Computed values

MgSm2Ge2 [P4/mbm] was studied in r2SCAN, where its mean Bader charge (Sm) equals 1.33 e, its mean Bader charge (Mg) equals 0.94 e and its mean Bader charge (Ge) equals -1.80 e.

Within r2SCAN, Ag5SbSe4 [Cmc21] is found to have a volume of 23.6 Å³/atom.

Positive charge carriers (holes) in double perovskite TaLa2LiO6 was studied in r2SCAN with spin–orbit coupling, where its Seebeck coefficient at 900 K (doping 1e+18 per cm³) equals 870 μV/K, its Seebeck coefficient at 900 K (doping 1e+19 per cm³) equals 672 μV/K, its Seebeck coefficient at 900 K (doping 1e+20 per cm³) equals 473 μV/K and its Seebeck coefficient at 900 K (doping 1e+21 per cm³) equals 275 μV/K.

In4Sb3N [P-43m] was studied in PET-OMAD-S (machine-learned potential), where its energy of formation equals 0.10 eV/atom.

Within PBEsol+DMFT, W3MoCu2Co10 [P4/mmm] is found to have a largest lasting moment of a d shell in the paramagnet of 0.526 μB, a largest instantaneous moment of a d shell of 1.768 μB and a mass enhancement of the quasiparticles of 1.572.

Within r2SCAN, the a-Al0.6Zn0.4O1.3/4H-SiC heterojunction (remark: a learned potential made the glass) is found to have an insulator density of 3.602 g/cm³ and an insulator's optical permittivity of 2.885.

Within r2SCAN, BaGe2 [P-3m1] is found to have an absorption of a small sphere in water (400 to 700 nm) of 11 μm²/μm³ and an absorption of a small sphere in water (700 to 1350 nm) of 3.5 μm²/μm³.

Within r2SCAN, NiTc3P4 [Pm] is found to have a resistivity times mean free path along worst axis of 63.3 ×10⁻¹⁶ Ω m².

Within LDA, InRh2Fe [P4/mmm] (pressure: 9 GPa) is found to have a density of states within about 0.2 eV of the Fermi level of 0.978 states/eV per atom, a mean Fermi velocity of 2.081 10⁵ m/s, a spin polarisation near the Fermi level of -73.97 % and a largest spin moment on one atom of 3.006 μB.

Nb2K3AsSe11 [Cc] was studied in vdW-DF-cx, where its energy of formation equals -0.73 eV/atom.

SrAg2In6 [P4/mmm] was studied in r2SCAN, where its colour CIELAB (L*) equals 92, its colour CIELAB (a*) equals 0.00, its colour CIELAB (b*) equals 1 and its colour CIELAB (C*) equals 1.

Within HSE06, Ca3LaAs3 [P213] is found to have a calculated band gap of 1.68 eV.

Within r2SCAN+rVV10, IrMnSe4 [P2/m] is found to have an exfoliation energy of 29.8 meV/Å², an exfoliation energy of 114 meV/atom, a layer states at Fermi level of 0.49 per eV per atom, a layer work function of 5.58 eV and a layer net moment of 0.12 μB per formula unit.

CoRbF4 [P-1] was studied in r2SCAN+U, where its net moment equals 0.00 μB/atom.

Within r2SCAN, Al2Pd8Si [C2/m] is found to have an interband ε2 (0.5 eV) of 90, an interband ε2 (0.75 eV) of 46, an interband ε2 (1 eV) of 30, an interband ε2 (1.25 eV) of 26, an interband ε2 (1.5 eV) of 23 and an interband ε2 (2 eV) of 19.

YLa3O [Pm-3m] was studied in PBEsol (remark: without LO-TO splitting), where its top optical phonon equals 292 cm-1.

Measurements on Nb2CaO6 (Pbcn) find a highest zone-centre phonon of 904 cm⁻¹ (powder, FT-Raman at room temperature). columbite Nb2CaO6 was studied in r2SCAN (remark: without LO-TO splitting), where its top optical phonon equals 906 cm-1.

Within r2SCAN, Pt2Mo-type MoNi2 [Immm] is found to have a shear modulus of 103 GPa and a Young's modulus of 272 GPa.

Within r2SCAN, wolframite-type MoNiO4 (under biaxial strain of -2% in the (001) plane) (remark: not the ground state) is found to have a lowest optical phonon at the zone centre (negative if imaginary) of 107.3 cm⁻¹.

Re(0001)/baddeleyite-type ZrO2(001) was studied in r2SCAN+rVV10, where its spacing equals 1.40 Å.

Within r2SCAN on a learned potential's paths, migration of the oxygen vacancy in AlGaO3 [R32] (ion charge: -2, path: the easiest that leads in all three directions) is found to have a migration barrier in all three directions of 1.60 eV.

Within r2SCAN, In2Ti6O [Fm-3m] is found to have a bulk modulus of 136 GPa.

Within HSE06, Ca4Bi6O13 [Amm2] (at 10 GPa) is found to have a lowest optical phonon at the zone centre (negative if imaginary) of 57.40 cm⁻¹.

As2Te2S [P-1] was studied in r2SCAN+rVV10, where its shear modulus equals 9.2 GPa, its Young's modulus equals 23.8 GPa, its Poisson ratio equals 0.29, its density equals 4.91 g/cm³, its hydrostatic bulk modulus equals 17.5 GPa and its universal anisotropy index equals 2.8.

Au2AgCu [Pmm2] was studied in r2SCAN, where its permittivity at 633 nm (ε1) equals -11 and its permittivity at 633 nm (ε2) equals 7.4.

Within r2SCAN+rVV10, the Ag(110)/AgAlSe2(101) interface is found to have a shortest distance across of 2.61 Å and an interface dipole of -0.846 eV.

ScFe4Ge2 [P42/mnm] was studied in r2SCAN, where its nearest neighbours (Fe–Ge) equals 2.43 Å and its nearest neighbours (Sc–Ge) equals 2.89 Å.

Within LDA, Al2GaP3 [Immm] is found to have a lowest optical phonon at the zone centre (negative if imaginary) of 100.7 cm⁻¹.

Within r2SCAN+rVV10, Ge2TeS2 [Cc] (absolute temperature 600 K) is found to have a frequency below which heat is carried (50%) of 21 cm-1 and a frequency below which heat is carried (90%) of 103 cm-1.

Within r2SCAN, ZrHfBiO6 [Cmm2] is found to have an elastic constant (C11) of 399 GPa, an elastic constant (C12) of 13.8 GPa, an elastic constant (C13) of 149 GPa, an elastic constant (C22) of 358 GPa, an elastic constant (C23) of 118 GPa and an elastic constant (C33) of 391 GPa.

Within r2SCAN, TmPt2B [P6222] is found to have a volume of 15.9 Å³/atom.

Within r2SCAN, Al2Sc2Y [Cmcm] is found to have a width of hyperbolic range of 0.00 eV and a mean interband ε2 from 800 to 2500 nm of 29.